Reported measurements

Measurements on LiMn2O4 (Fd-3m, 56 atoms per cell, diffraction) yield a unit-cell volume of 562 Å³. Measurements on NiSe (NiAs type, P63/mmc, Z = 2, composition may deviate from nominal) yield a unit-cell volume of 62 Å³. Measurements on TbAsO4 (Fddd, Z = 8, diffraction) yield a unit-cell volume of 634 Å³. By experiment, one obtains for Na5CuH2O4 (Pnma, Z = 4, diffraction) a unit-cell volume of 650 Å³. By experiment, one obtains for H7C3SO (P-1, 24 atoms per cell, 293 K, diffraction) a unit-cell volume of 238 Å³. By experiment, one obtains for Cu2MnSn (L21, Fm-3m, 16 atoms per cell, 298 K) a unit-cell volume of 235 Å³. By experiment, one obtains for Rb2Se5 (P212121, Z = 4, diffraction) a unit-cell volume of 902 Å³. By experiment, one obtains for ThMo2O8 (P-3, Z = 9, diffraction) a unit-cell volume of 1670 Å³. By experiment, one obtains for GeSb2Te4 (R-3m, hexagonal axes, 21 atoms per cell, selected-area electron diffraction) a unit-cell volume of 641 Å³. Measurements on Bi2Ir2O7 (pyrochlore, Fd-3m, Z = 8, powder, X-ray diffraction) yield a unit-cell volume of 1100 Å³. Measurements on BaBiO2I (Cmcm, 20 atoms per cell, diffraction) yield a unit-cell volume of 494 Å³. Measurements on LaVO3 (Pm-3m, Z = 1, diffraction) yield a unit-cell volume of 60 Å³. Measurements on TlCoF3 (cubic perovskite, Pm-3m, 5 atoms per cell, 298 K) yield a unit-cell volume of 70 Å³. By experiment, one obtains for Ag2S (high-argentite (I), cubic, Fm-3m, 12 atoms per cell, 873 K, X-ray diffraction) a unit-cell volume of 246 Å³. Measurements on Hf2AlC (P63/mmc, 8 atoms per cell) yield a unit-cell volume of 134 Å³. Measurements on C8H8Cl2CoN2S2 (C2/c, 92 atoms per cell, 293 K, diffraction) yield a unit-cell volume of 1190 Å³. Measurements on PbC2O3N8H2 (C2/c, 64 atoms per cell, 293 K, diffraction) yield a unit-cell volume of 683 Å³. Measurements on HfRuSi (P-62m, Z = 3) yield a unit-cell volume of 139 Å³. Measurements on Li4SrN2 (tetragonal Li4SrN2 type, I41/amd, 28 atoms per cell, X-ray diffraction) yield a unit-cell volume of 395 Å³. Measurements on Ca2ThSi8O20 (ekanite, I422, 62 atoms per cell, single crystal) yield a unit-cell volume of 834 Å³. By experiment, one obtains for Fe7C3 (h-Fe7C3, P63mc, 20 atoms per cell) a unit-cell volume of 186 Å³. By experiment, one obtains for Ba4PtO6 (K4CdCl6 type, R-3c, hexagonal axes, 66 atoms per cell) a unit-cell volume of 1140 Å³. By experiment, one obtains for Ti3O (P-31c, 16 atoms per cell, 298 K) a unit-cell volume of 218 Å³. By experiment, one obtains for AlSb (cubic, F-43m, Z = 4) a unit-cell volume of 232 Å³. By experiment, one obtains for SiO2 (low quartz (trigonal), P3121, 9 atoms per cell, low-temperature form, called beta in source) a unit-cell volume of 113 Å³. By experiment, one obtains for MoSi2 (α, tetragonal, I4/mmm, Z = 2) a unit-cell volume of 81 Å³. Measurements on KFeF3 (cubic perovskite, Pm-3m, Z = 1) yield a unit-cell volume of 70 Å³. Measurements on Cr2MgO4 (spinel, Fd-3m, Z = 8) yield a unit-cell volume of 576 Å³. Measurements on BaZnFeF7 (P21/c, 40 atoms per cell, 293 K, diffraction) yield a unit-cell volume of 535 Å³.